| Compound | Symmetry | Case | Method | Remark | Result | observed |
|---|---|---|---|---|---|---|
| MgSc5Cu3Ni3 intermetallic | Imm2, orthorhombic | - | vdW-DF-cx | - | density of states within about 0.4 eV of the Fermi level 0.667 states/eV per atom | - |
| strontium silver selenide SrAg2Se2 | I4/mmm, tetragonal | - | PET-OMat-S (machine-learned potential) | - | lowest optical phonon at the zone centre (negative if imaginary) 43.33 cm⁻¹ | - |
| Cs2Te3 | Cmc21 | - | Boltzmann equation in r2SCAN+rVV10 | - | mean width of the phonons, as a share of their frequency, at 300 K by the Boltzmann equation in r2SCAN 3.93 % | - |
| strontium gallium iridium oxide SrGaIrO5 | C2/c, monoclinic | - | DFT-r2SCAN | - | mean on site force constant (Sr) 127 N/m; mean on site force constant (Ga) 335 N/m; mean on site force constant (Ir) 658 N/m; mean on site force constant (O) 229 N/m | - |
| MnGeOTe | P21/m | - | r2SCAN+SOC | - | magnetic anisotropy constant 0.15 MJ/m³; magnetic anisotropy energy 0.069 meV per magnetic atom | - |
| CsK2Ag3Bi2 intermetallic | R-3m, rhombohedral | - | r2SCAN+rVV10 | - | energy of formation -0.34 eV/atom | - |
| Cs2NiP2S6 | P21/c, monoclinic | - | r2SCAN+rVV10 | - | net moment 0.00 μB/atom | - |
| Ti8CN4 | R-3m, rhombohedral | - | DFT-r2SCAN | metallic, and in good metals electrons carry most of the heat | bulk over shear modulus 1.88; longitudinal sound speed 8.44 km/s; transverse sound speed 4.71 km/s; mean sound speed 5.24 km/s; Debye temperature 688 K; minimum lattice thermal conductivity 1.9 W/(m K) | - |
| calcium telluride CaTe2 | Pa-3, cubic | tellurium-site nitrogen | r2SCAN+rVV10 with HSE06 band edges | - | transition level above valence band (+1/0) 0.48 eV; transition level below conduction band (+1/0) 2.11 eV; transition level above valence band (0/-1) 0.85 eV; transition level below conduction band (0/-1) 1.74 eV | - |
| AgCr2PaO8 | I-4m2 | - | DFT-r2SCAN | - | site moments (Pa) 0.10 μB | - |
| SrLaCuTeS2 | Cmcm | - | DFT-HSE06 | - | electronic permittivity 5.70; refractive index 2.39; birefringence 0.226; reflectance below the gap 0.168; electronic polarisability 24.1 Å³ per formula unit | - |
| RbGdHgS3 | Cmcm | - | r2SCAN+rVV10 | - | field gradient Vzz (Rb) 2.06 ×10²¹ V/m²; quadrupole coupling size (Rb) 6.65 MHz; highest NQR line (Rb) 3.33 MHz; field gradient Vzz (Gd) 7.55 ×10²¹ V/m²; field gradient's asymmetry (Gd) 0.44 | - |
| Ni2Pd2Sn3 intermetallic | Amm2, orthorhombic | - | DFT-r2SCAN | - | volume 17.8 Å³/atom | - |
| PdB5P7O26 | P2, monoclinic | - | DFT-r2SCAN | - | calculated band gap 1.84 eV | - |
| Th(HSO4)2(SO4) | P-1, triclinic | - | DFT-r2SCAN | - | highest polar longitudinal frequency 3561 cm-1 | - |
| SrRhSbO6 | P312 | - | DFT-r2SCAN | - | gap slope with pressure -1.5 meV/GPa; calculated gap slope with log volume 0.13 eV; calculated least direct gap slope with log volume -0.12 eV; log moment slope with log volume 0.12; hydrostatic bulk modulus 90.5 GPa | - |
| sodium samarium actinium telluride Na2SmAcTe4 | P2/m, monoclinic | - | r2SCAN+rVV10 | 4f levels left out | calculated band gap 1.68 eV | - |
| niobium manganese boride Nb2MnB4 | Immm, orthorhombic | (114) face | DFT-r2SCAN | - | surface energy 2.72 J/m2 | - |
| cubic pyrochlore yttrium pyrogermanate | - | at a temperature of 600 K | DFT-r2SCAN | - | frequency below which heat is carried (50%) 73 cm-1; frequency below which heat is carried (90%) 275 cm-1 | - |
| La2Pt6As | C2/m | - | DFT-r2SCAN | - | field gradient Vzz (La) -1.20 ×10²¹ V/m²; field gradient's asymmetry (La) 0.81; quadrupole coupling size (La) 5.97 MHz; highest NQR line (La) 1.19 MHz; field gradient Vzz (As) 2.56 ×10²¹ V/m²; field gradient's asymmetry (As) 0.40 | - |
| Ba2Au4Zn3Ga intermetallic | P-4m2, tetragonal | - | DFT-r2SCAN | - | nearest neighbours (Au–Zn) 2.64 Å; nearest neighbours (Au–Ga) 2.66 Å; nearest neighbours (Ba–Au) 3.42 Å | - |
| potassium barium actinium fluoride K2BaAcF8 | I-4m2, tetragonal | - | DFT-r2SCAN | - | resistivity times mean free path along worst axis 105 ×10⁻¹⁶ Ω m²; spin polarisation of current -100 % | - |
| bismuth gallium iridium sulfide BiGaIr2S6 | P21/m, monoclinic | - | DFT-r2SCAN | - | energy of formation -0.57 eV/atom | - |
| Cd2Mg3ZnSe6 | P1 | - | optB88-vdW+U | - | calculated band gap 1.61 eV | - |
| Ag2GeS3 | Cc, monoclinic | - | HSEsol | - | calculated least direct gap 2.08 eV; calculated band gap with spin-orbit coupling 2.00 eV; density 5.01 g/cm³; energy above competing phases -10 meV/atom | Ag2GeS3 (Cmc21): smallest direct gap 2.13 eV (powder, UV-vis diffuse reflectance), optical gap 2.04 eV (extrapolated as for an indirect gap, at an unstated temperature, by diffuse reflectance, on a polycrystalline sample); Ag2GeS3 (orthorhombic, Cmc21): density 4.828 g/cm³ (calculated from lattice parameters, X-ray) |
| Al4CON2 | I-42m, tetragonal | electrons | r2SCAN+SOC | - | highest power factor over relaxation time (with a coefficient of at least 100 microvolt per K, 600 K) 7.5 ×10¹⁰ W/(m K² s); highest power factor over relaxation time (with a coefficient of at least 100 microvolt per K, 900 K) 16 ×10¹⁰ W/(m K² s) | - |
| Sc4ZrIr5 intermetallic | P4/mmm, tetragonal | - | DFT-r2SCAN | - | energy of formation -1.07 eV/atom | - |
| germanium difluoride (GeF2) | P212121, orthorhombic | - | DFT-r2SCAN | - | bulk modulus 13 GPa | - |
| Ta2Ni3Ge | P63/mmc | - | DFT-r2SCAN | - | density 12.80 g/cm³; energy above competing phases 27 meV/atom; cohesive energy 5.99 eV/atom; states at Fermi level 0.51 per eV per atom | - |
| melt-quenched amorphous indium zinc gallium oxide (Zn/(In+Zn+Ga) = 0.27, Ga/(In+Zn+Ga) = 0.14) | - | - | r2SCAN+rVV10 | a learned potential made the glass | electronic dielectric constant 4.39; static dielectric constant 16.2 | - |
| yttrium sulfide (Y2S3) | Pnma, orthorhombic | - | r2SCAN+SOC | The undoped crystal's own electrons and holes change the coefficient by 10 μV/K or more up to 10¹⁸ per cm³ at 900 K, and the second set's often at heavier doping and lower temperature too. Those values hang on the gap, and on giving electrons and holes the same relaxation time. r2SCAN usually makes a gap too narrow. HSE06 gives these bands a gap of 1.44 eV | undoped conductivity over relaxation time (a, 600 K) 0.00023 ×10¹⁸ per Ω m s; undoped conductivity over relaxation time (a, 900 K) 0.010 ×10¹⁸ per Ω m s; undoped conductivity over relaxation time (b, 600 K) 0.00028 ×10¹⁸ per Ω m s; undoped conductivity over relaxation time (b, 900 K) 0.014 ×10¹⁸ per Ω m s; undoped conductivity over relaxation time (c, 600 K) 0.00030 ×10¹⁸ per Ω m s; undoped conductivity over relaxation time (c, 900 K) 0.013 ×10¹⁸ per Ω m s | - |
| Hf6CoCu intermetallic | I4/mmm, tetragonal | - | DFT-r2SCAN | - | electrons per atom (filled shells, Hf 5d) 3.1; band centre from the Fermi level (filled shells, Hf 5d) -1.71 eV; electrons per atom (filled shells, Co 3d) 7.8; band centre from the Fermi level (filled shells, Co 3d) -2.36 eV; electrons per atom (filled shells, Cu 3d) 9.6; band centre from the Fermi level (filled shells, Cu 3d) -3.63 eV | - |